Calculated properties

Within r2SCAN, thenardite-type Cd2SiO4 is found to have a strongest infrared line of 871 cm-1, a strongest infrared line's intensity of 869 km/mol, a total infrared intensity of 4256 km/mol and a highest polar longitudinal frequency of 971 cm-1.
Within r2SCAN+rVV10 shifted to the HSE06 gap, monoclinic Tl2CS3 (C2/c, No. 15) is found to have a calculated onset above band gap of 0.28 eV, an onset of direct absorption at 10 per μm of 2.50 eV, a direct absorption at 589 nm of 0.00 per μm and an efficiency of an ideal solar cell 0.5 μm thick by direct absorption of 12.1 %.
Within r2SCAN, monoclinic InSbF6 (C2/m, No. 12) (remark: has imaginary modes; without LO-TO splitting) is found to have a top optical phonon of 553 cm⁻¹.
A vacant Ge site in tetragonal SnMg2GeP4 (I-4, No. 82) was studied in r2SCAN with HSE06 band edges, where its zero phonon line (hole capture at charge -2) equals 1.58 eV, its relaxation energy (hole capture at charge -2) equals 0.63 eV, its emission peak if radiative (hole capture at charge -2) equals 0.95 eV and its emission width at 300 K (hole capture at charge -2) equals 0.43 eV.
monoclinic YSrO4 (C2/m, No. 12) was studied in SevenNet-l3i5 (machine-learned potential), where its elastic Debye temperature equals 338.0 K.
Within r2SCAN, W2NiIr (Pmm2) is found to have an elastic constant (C11) of 587 GPa, an elastic constant (C12) of 182 GPa, an elastic constant (C13) of 198 GPa, an elastic constant (C22) of 594 GPa, an elastic constant (C23) of 209 GPa and an elastic constant (C33) of 529 GPa.
A Mn substitutional on Mo in β-Mn-type Al2Mo3C (1 out of 12) was studied in rev-vdW-DF2 (remark: doubtful: it includes the strain energy of another functional's geometry), where its substitution energy equals 0.0 eV.
Within r2SCAN, orthorhombic SnP2 (Cmmm, No. 65) is found to have a states at Fermi level with spin-orbit coupling of 0.35 per eV per atom.
Within r2SCAN shifted to the HSE06 gap, SrGa2O4 (P21) is found to have a refractive index at 589 nm (at 14° from c) of 1.74, a refractive index at 589 nm (along b) of 1.77 and a refractive index at 589 nm (at 18° from a) of 1.77.
Within r2SCAN, trigonal SnBiSbO6 (P312, No. 149) is found to have an electrons per atom (filled shells, O 2p) of 5.0 and a band centre from the valence band top (filled shells, O 2p) of -2.96 eV.
orthorhombic In4RhNiSr2 (Amm2, No. 38) was studied in r2SCAN, where its absorption of a small sphere in water (400 to 700 nm) equals 21 μm²/μm³ and its absorption of a small sphere in water (700 to 1350 nm) equals 6.6 μm²/μm³.
In experiments on NiO (Fm-3m), the volume is 9.08 Å³/atom (diffraction). rock-salt NiO was studied in LDA, where its volume equals 8 Å³ per atom.
Within r2SCAN+SOC, p-type transport in tetragonal NdTe2 (P4/nmm, No. 129) (remark: The undoped crystal's own electrons and holes change the coefficient by 10 μV/K or more up to 10²⁰ per cm³ at 300 K, up to 10²¹ at 600 K and up to 10²¹ at 900 K, and the second set's often at heavier doping and lower temperature too. Those values, of which some even have their sign reversed, hang on the overlap, and on giving electrons and holes the same relaxation time. r2SCAN can close a real gap) is found to have a Seebeck coefficient at 900 K (doping 1e+18 per cm³) of 1 μV/K, a Seebeck coefficient at 900 K (doping 1e+19 per cm³) of 1 μV/K, a Seebeck coefficient at 900 K (doping 1e+20 per cm³) of 1 μV/K and a Seebeck coefficient at 900 K (doping 1e+21 per cm³) of -1 μV/K.
Within PET-MAD-S 1.6 (machine-learned potential), monoclinic Sc3Rb3Te4Se2 (C2/m, No. 12) is found to have a shear modulus (Hill average) of 21.56 GPa, a Young's modulus (Hill average) of 53.48 GPa, a highest zone-centre vibration of the computed cell of 260.3 cm⁻¹, an energy of mixing from RbScTe2 and RbScSe2 in the R-3m structure of 10.67 meV/atom, a Poisson's ratio (Hill average) of 0.240 and a longitudinal speed of sound in a polycrystal of 3.710 km/s.
Ti3SbN (Pm-3m) was studied in r2SCAN, where its shear modulus equals 74 GPa and its Young's modulus equals 192 GPa.
tetragonal ZnLiPS4 (I-4, No. 82) (for T = 300 K) was studied in r2SCAN, where its lattice thermal conductivity within one 100 nm grain (a) equals 2.7 W/(m K), its lattice thermal conductivity within one 100 nm grain (b) equals 2.7 W/(m K) and its lattice thermal conductivity within one 100 nm grain (c) equals 3.2 W/(m K).
Electrons in Mg2TaN3 (C2/c) was studied in HSE06+SOC, where its highest power factor over relaxation time (300 K) equals 7.6 ×10¹⁰ W/(m K² s), its highest power factor over relaxation time (600 K) equals 21 ×10¹⁰ W/(m K² s) and its highest power factor over relaxation time (900 K) equals 36 ×10¹⁰ W/(m K² s).
Within r2SCAN, monoclinic TiLi4Te3O12 (P2, No. 3) is found to have a field gradient Vzz (Ti) of -2.95 ×10²¹ V/m², a field gradient's asymmetry (Ti) of 0.67, a quadrupole coupling size (Ti) of 17.6 MHz and a highest NQR line (Ti) of 3.60 MHz.
tetragonal NbTi3 (I4/mmm, No. 139) was studied in r2SCAN, where its interband ε2 (0.5 eV) equals 126, its interband ε2 (0.75 eV) equals 71, its interband ε2 (1 eV) equals 42, its interband ε2 (1.25 eV) equals 27, its interband ε2 (1.5 eV) equals 21 and its interband ε2 (2 eV) equals 18.
LaPd3(111) grown on Ag(111), coincidence cell 2 was studied in r2SCAN+rVV10, where its work of separation equals 2.27 J/m², its shortest distance across equals 2.67 Å and its contact potential equals -0.791 eV.
Within HSE06, orthorhombic Li5VO9P2 (Ibam, No. 72) is found to have an electronic permittivity of 2.93, a refractive index of 1.71, a birefringence of 0.146, a reflectance below the gap of 0.069 and an electronic polarisability of 15.5 Å³ per formula unit.
cubic Cr3B7O13F (F-43c, No. 219) was studied in r2SCAN+U, where its largest spin moment within a sphere equals 3.15 μB, its mean spin splitting in the top 1 eV of filled states equals 0.001 eV and its mean spin splitting in the bottom 1 eV of empty states equals 0.00 eV.
Within r2SCAN, cubic VCr4CuSe8 (F-43m, No. 216) is found to have a site moments (Cu) of -0.11 μB, a site moments (Cr) of 2.96 μB and a site moments (V) of 1.96 μB.
Ta2Nb10Sn3As (Pmmm) was studied in r2SCAN, where its nearest neighbours (Nb–Nb) equals 2.53 Å, its nearest neighbours (Ta–Ta) equals 2.61 Å, its nearest neighbours (Nb–As) equals 2.85 Å and its nearest neighbours (Nb–Sn) equals 2.93 Å.
Cu(001) on Ga2O3(0001) (corundum structure) was studied in r2SCAN+rVV10, where its spacing equals 1.84 Å.
Within DD-RSH-CAM, a vacant S site in monoclinic TiHf2S6 (C2/m, No. 12) (lattice site 4i, frac. coords [0.37, 0, 0.98]) (remark: further charges may be stable) is found to have a transition level above valence band (+2/+1) of 0.70 eV and a transition level below conduction band (+2/+1) of 0.81 eV.
Within r2SCAN+SOC, monoclinic Pd2Ni2Ti2ZrAs4 (Pm, No. 6) (remark: The undoped crystal's own electrons and holes change the coefficient by 10 μV/K or more up to 10²⁰ per cm³ at 300 K, up to 10²¹ at 600 K and up to 10²¹ at 900 K, and the second set's often at heavier doping and lower temperature too. Those values, of which some even have their sign reversed, hang on the overlap, and on giving electrons and holes the same relaxation time. r2SCAN can close a real gap) is found to have a undoped Seebeck coefficient (third, 300 K) of -46 μV/K, a undoped Seebeck coefficient (third, 600 K) of -75 μV/K and a undoped Seebeck coefficient (third, 900 K) of -80 μV/K.
the (001) orthorhombic SnBeAsP surface (I212121, No. 24) (outermost layer half a layer of As, subsurface BeSn, from the bulk band edges) was studied in r2SCAN, where its surface ionization energy equals 5.2 eV.
Within HISS+SOC, tetragonal ordered HgSe0.25Te0.75 (I-42m, No. 121) (remark: doubtful: the gap is so narrow that the bands may be crossed or inverted) is found to have a calculated smallest direct gap of 0.025 eV.
La2CuZn3Ga4 (P-4m2) was studied in r2SCAN, where its elastic constant (C11) equals 146 GPa, its elastic constant (C12) equals 36.7 GPa, its elastic constant (C13) equals 62.8 GPa, its elastic constant (C33) equals 127 GPa, its elastic constant (C44) equals 55.8 GPa and its elastic constant (C66) equals 44.7 GPa.
Measurements on S (S7) find a density of 2.09 g/cm³. Measurements on S (orthorhombic, Fddd) find a cohesive energy of 2.85 eV per atom. Within r2SCAN+rVV10, orthorhombic S (Fddd, No. 70) is found to have an energy above hull of 86 meV/atom, a cohesive energy of 2.99 eV/atom and a density of 1.64 g/cm³.
Within r2SCAN, tetragonal BiAg5Mg4 (P4/mmm, No. 123) is found to have a calculated band gap of 0.0 eV.